Formula & Space group & Case & Theory & Remark & Result & experimental value \\
\hline
hexagonal Ge1 Mn3 & P63/mmc, No. 194 & - & r2SCAN+SOC & - & N(E) within ~0.2 eV of E_F 0.787 states/eV per atom; largest local spin magnetic moment μ_spin 1.894 μB; maximum magnitude of the site-projected orbital moment 0.016 μB & ordered moment 2.5 μB (for Mn, roughly, at 100 K, by neutron diffraction, on a powder) \\
rhombohedral Ni8 Sc1 Y3 & R3m, No. 160 & - & r2SCAN meta-GGA & - & ρ × λ (worst axis) 22.4 ×10⁻¹⁶ Ω m² & - \\
monoclinic SrBiO3 & - & - & HSE06 hybrid DFT & - & enthalpy of formation -1.79 eV atom⁻¹ & - \\
Te4S & C2 & temperature: 300, bands: hse06, carriers: electrons, doping: 19 & r2SCAN's bands fitted to HSE06's (with spin-orbit coupling) & - & bandgap of the input band structure (HSE06 with SOC) 0.79 eV & - \\
tetragonal H1 Nd1 Te1 & P4/nmm, No. 129 & - & r2SCAN+rVV10 & - & mean atomic volume 21.2 A^3/atom & - \\
Cu3O2F2 & P21/c & - & r2SCAN meta-GGA & - & specific heat at constant volume at 298 K 0.551 J/g·K & - \\
triclinic Am1 Cr2 F12 & P-1, No. 2 & - & r2SCAN+U+rVV10 & - & m_h* at 17° from [111] 4.6 mₑ; m_h* at 10° from [11−1] 8.6 mₑ; m_h* at 9° from [1−10] 22 mₑ & - \\
triclinic Lu1 O6 V2 & P-1, No. 2 & - & r2SCAN+U & - & Lu a-axis RMS displacement at 298 K 0.076 Å; rms displacement of Lu along the b axis at 298 K 0.069 Å; rms thermal displacement of Lu atoms parallel to c at 298 K 0.067 Å; V a-axis RMS displacement at 298 K 0.063 Å; rms displacement of V along the b axis at 298 K 0.066 Å; rms thermal displacement of V atoms parallel to c at 298 K 0.058 Å & - \\
HfTiIrPd & F-43m & 193Ir Mössbauer spectrum & r2SCAN meta-GGA & - & isomer shift at Ir nuclei with respect to a metallic Ir absorber 2.14 mm/s; quadrupole splitting (QS) at the Ir site 0.00 mm/s & - \\
SrCaCuGeSi2 & Fmmm & - & r2SCAN meta-GGA & - & imaginary part of the interband dielectric function at 3 eV 13; imaginary part of the interband dielectric function at 5 eV 6.7 & - \\
monoclinic I4 Pu1 Y1 & P2/m, No. 10 & - & HSE06 hybrid DFT & - & calculated E_g (one spin channel) 3.75 eV & - \\
orthorhombic Ba1 S4 Sn1 Sr2 & Imma, No. 74 & - & r2SCAN+rVV10 shifted to the HSE06 gap & - & long-wavelength refractive index 2.42; high-frequency relative permittivity 5.86; refractive index at a wavelength of 589 nm 2.61; long-wavelength birefringence 0.015; birefringence Δn at 589 nm 0.019; direct optical absorption onset E_onset at 1 μm⁻¹ 2.79 eV & - \\
SiGe & - & Zn migration by the interstitial mechanism, ordered zinc-blende, charge 0 & RPA+ on r2SCAN's orbitals & r2SCAN's gap at that k-point is only 0.21 eV in one structure, and the RPA is unsure at small gaps & migration barrier in all three dimensions 1.00 eV & - \\
amorphous Si21Ge17Te62 & - & - & r2SCAN with HSE06's shift & a learned potential made the glass; this method failed a lab check: Tauc gap, between like materials & calculated Tauc band gap 0.791 eV & - \\
orthorhombic Gd3 O6 Y1 & Cmc21, No. 36 & - & r2SCAN meta-GGA & - & electric field gradient (EFG) V_zz at yttrium nuclei 17.0 ×10²¹ V/m²; electric field gradient asymmetry η at the yttrium nucleus 0.92 & - \\
orthorhombic As1 La1 N1 Ni2 & Cmcm, No. 63 & - & r2SCAN meta-GGA & - & imaginary part of the interband dielectric function at 3 eV 7.7; imaginary part of the interband dielectric function at 5 eV 7.4 & - \\
orthorhombic Na2 O2 Pd1 & Immm, No. 71 & point defect Cl_O & r2SCAN with HSE06 band edges & further charges may be stable & emission bandwidth at 300 K for hole capture by a center of charge 0 0.44 eV & - \\
triclinic Cl4 F1 Tc1 & P-1, No. 2 & - & r2SCAN+rVV10 & - & mean atomic volume 23.4 A^3/atom & - \\
HfIn2 & Cmmm & - & DFT (PBEsol) & - & N(E) within ~0.2 eV of E_F 0.367 states/eV per atom; VRH shear modulus G 46.77 GPa; Hill-averaged Young's modulus 120.7 GPa; polycrystalline Poisson's ratio ν (Hill average) 0.290; polycrystalline longitudinal sound velocity 3.857 km s⁻¹; polycrystalline shear wave velocity 2.098 km s⁻¹ & - \\
CrMnRu4 & Amm2 & - & r2SCAN meta-GGA & - & net magnetization 0.00 μB per atom & - \\
RhPdAs & P4/nmm & - & DFT (PBEsol) & - & mean atomic volume 15.2 A^3/atom & - \\
LiMn3(HSeO3)6(SeO3)2 & R-3 & - & r2SCAN+U & - & hole effective mass m_h* in the (001) plane 12 mₑ; c-axis hole effective mass 10 mₑ & - \\
orthorhombic Co3 Cr1 Mn2 & Cmmm, No. 65 & - & r2SCAN meta-GGA & - & first-neighbor distance r(Cr–Co) 2.41 Å; first-neighbor distance r(Mn–Co) 2.44 Å & - \\
amorphous Zr0.39Hf0.35Ti0.17La0.09O1.955 & - & - & r2SCAN+rVV10 & a learned potential made the glass; this method failed its lab check; its conductivities tend to be low & diffuson thermal conductivity (Allen-Feldman) at 300 K 0.895 W/(m K); thermal diffusivity α at 300 K 0.357 mm²/s & - \\